First-principles data

## CsCrF6 (cesium chromium fluoride) in No. 148
r2SCAN+rVV10 results
remark: the magnetic order is undecided
maximum local magnetic moment: 0.85 Bohr magnetons
magnetic polarization J: 0.09 T
E(lowest non-FM order) − E(FM): 0.0 meV per magnetic atom

## sodium nickel oxide in No. 14
r2SCAN+U results
remark: the magnetic order is undecided
maximum local magnetic moment: 1.01 Bohr magnetons
magnetic polarization J: 0.00 T
E(lowest non-FM order) − E(FM): -1 meV per magnetic atom
measured: NaNiO2 (monoclinic Jahn-Teller distorted layered structure, C2/m): ordered moment = 1 μB (powder, for Ni, neutron diffraction)

## EuSnP (europium tin phosphide) in No. 129
DFT (r2SCAN) results
maximum local magnetic moment: 6.68 Bohr magnetons
magnetic polarization J: 0.98 T
magnitude of the spin polarization at the Fermi level: 71 %
E(lowest non-FM order) − E(FM): 5 meV per magnetic atom

## MnFe2As in Cmcm
DFT (r2SCAN) results
maximum local magnetic moment: 3.85 Bohr magnetons
magnetic polarization J: 0.00 T
magnitude of the spin polarization at the Fermi level: 0.0 %
E(lowest non-FM order) − E(FM): -52.6 meV per magnetic atom

## CrVP2O8F2 in No. 2
r2SCAN+U results
remark: the magnetic order is undecided
maximum local magnetic moment: 2.40 Bohr magnetons
magnetic polarization J: 0.21 T
E(lowest non-FM order) − E(FM): 0.0 meV per magnetic atom

## LiCuPO4 in I-4
vdW-DF3-opt2 results
remark: the magnetic order is undecided
maximum local magnetic moment: 0.61 Bohr magnetons
magnetic polarization J: 0.14 T
E(lowest non-FM order) − E(FM): 3 meV per magnetic atom

## CsBiFeI7 (cesium bismuth iron iodide) in No. 160
DFT (PBE) results
maximum local magnetic moment: 3.48 Bohr magnetons
magnetic polarization J: 0.00 T
E(lowest non-FM order) − E(FM): -10 meV per magnetic atom

## CsCrH3 in I4/mcm
r2SCAN+rVV10 results
maximum local magnetic moment: 2.78 Bohr magnetons
magnetic polarization J: 0.00 T
E(lowest non-FM order) − E(FM): -56 meV per magnetic atom

## La2NiCrO6 in P-1
r2SCAN+U results
maximum local magnetic moment: 1.75 Bohr magnetons
magnetic polarization J: 0.40 T
E(lowest non-FM order) − E(FM): 10 meV per magnetic atom

## KMn2F6 (potassium manganese fluoride) in No. 225
r2SCAN+U results
maximum local magnetic moment: 3.87 Bohr magnetons
magnetic polarization J: 0.81 T
magnitude of the spin polarization at the Fermi level: 100 %
E(lowest non-FM order) − E(FM): 18 meV per magnetic atom

## HfTaZn4 intermetallic in No. 187
DFT (r2SCAN) results
remark: the magnetic order is undecided
maximum local magnetic moment: 0.42 Bohr magnetons
magnetic polarization J: 0.00 T
magnitude of the spin polarization at the Fermi level: 0.0 %
E(lowest non-FM order) − E(FM): -1 meV per magnetic atom

## rhombohedral lanthanum ferrite
r2SCAN+U results
maximum local magnetic moment: 3.92 Bohr magnetons
magnetic polarization J: 0.00 T
E(lowest non-FM order) − E(FM): -252 meV per magnetic atom
measured: LaFeO3 (Pnma): ordered moment = 4.6 μB (for Fe); LaFeO3 (orthoferrite (perovskite), Pnma): saturation magnetisation = 0.00829 T (298 K, weak net moment of canted antiferromagnet)

## URuSi (uranium ruthenium silicide) in No. 62
DFT (r2SCAN) results
maximum local magnetic moment: 1.73 Bohr magnetons
magnetic polarization J: 0.00 T
magnitude of the spin polarization at the Fermi level: 0.0 %
E(lowest non-FM order) − E(FM): -23.9 meV per magnetic atom

## rock-salt europium sulfide in No. 225
HSE06+D3 results
maximum local magnetic moment: 6.87 Bohr magnetons
magnetic polarization J: 1.62 T
E(lowest non-FM order) − E(FM): 10 meV per magnetic atom
measured: saturation magnetisation = 1.558 T (0 K)

## YFeC2 in Amm2
DFT (r2SCAN) results
maximum local magnetic moment: 1.80 Bohr magnetons
magnetic polarization J: 0.00 T
magnitude of the spin polarization at the Fermi level: 0.0 %
E(lowest non-FM order) − E(FM): -29 meV per magnetic atom

## europium(II) fluoride in No. 189
DFT (r2SCAN) results
maximum local magnetic moment: 6.76 Bohr magnetons
magnetic polarization J: 1.87 T
E(lowest non-FM order) − E(FM): 1 meV per magnetic atom